Calculated properties

Crystal & Space group & Case & Theory & Calculated band gap [eV] & measured \\
\hline
IrPd$_{8}$ & I4/mmm & - & DFT-HSE06 & 0.0 & - \\
Cd$_{3}$S$_{2}$Se & P$\bar{4}$m2 & - & DFT-r2SCAN & 1.3 & - \\
Cu3Au-type Ni$_{3}$Sn & - & uniaxial [001] strain of +1.6% & SCAN+rVV10 & 0.0 & unstrained Ni3Sn (P63/mmc): band gap = 0 eV (a metal, no gap) \\
Cs$_{2}$LiInCl$_{6}$ & P$\bar{3}$m1 & uniaxially strained by +1.5% along [1$\bar{1}$00], zero transverse strain & DFT (LDA) & 3.4 & - \\
Pt$_{2}$Te$_{2}$Se & R$\bar{3}$m & - & r2SCAN+rVV10 & 0.0 & - \\
C₉H₁₆BNS & Cc, no. 9 & - & DFT-HSE06 & 4.3 & - \\
delafossite AgInO$_{2}$ & - & - & DFT-HSE06 & 1.6 & band gap = 2.0 eV \\
Sc3Co2Si3 & Cmcm & - & DFT-r2SCAN & 0.0 & - \\
LaNiP & I4$_{1}$md & using the LaNiAs cell parameters & DFT-PBEsol & 0.0 & - \\
GeSiC2 & P-4m2 & +3% biaxial strain in the (001) plane & PBEsol+D3(BJ) & 1.7 & - \\
Sr$_{2}$ScMg$_{3}$Sn$_{4}$ & P$\bar{4}$m2 & - & DFT-r2SCAN & 0.0 & - \\
SrSnB$_{2}$S$_{6}$ & R$\bar{3}$ & - & DFT-HSE06 & 2.0 & - \\
Cs$_{4}$CrSe$_{4}$ & I$\bar{4}$2m & - & HSE03 & 1.8 & - \\
Mg$_{3}$ZnV$_{2}$O$_{8}$ & R$\bar{3}$m & uniaxial [0001] strain of +1.2% & DFT-HSE06 & 0.0 & - \\
Bi$_{2}$MgTe$_{4}$ & C2/m & - & r2SCANh & 1.7 & - \\
Cu$_{6}$ScO$_{8}$Cl & Fm$\bar{3}$m & - & DFT-HSE06 & 0.0 & - \\